First-principles data

| crystal | space group | case | theory | result | lab value |
|---|---|---|---|---|---|
| FeSeS | P2/m | 1 + 1 superlattice | DFT (PBEsol) | highest zone-centre vibration of the computed cell 415.4 cm⁻¹; hole mass (harmonic mean over directions) 0.708 m_e; shear modulus (Hill average) 112.7 GPa; Young's modulus (Hill average) 269.9 GPa; Poisson's ratio (Hill average) 0.198; longitudinal speed of sound in a polycrystal 6.883 km/s | - |
| NiMnS2 | P3m1 | - | DFT (r2SCAN) | magnetic moment 0.75 μB per atom | - |
| CaSnI4 | Pmm2, orthorhombic | - | optB86b-vdW | formation energy -1.04 eV per atom | - |
| tetragonal titanium hydride | - | at a pressure of 2.5 GPa | DFT (PBEsol) | volume 6.8 Å³ per atom | TiH2 (I4/mmm) at ambient pressure: volume = 7.25 Å³/atom (diffraction) |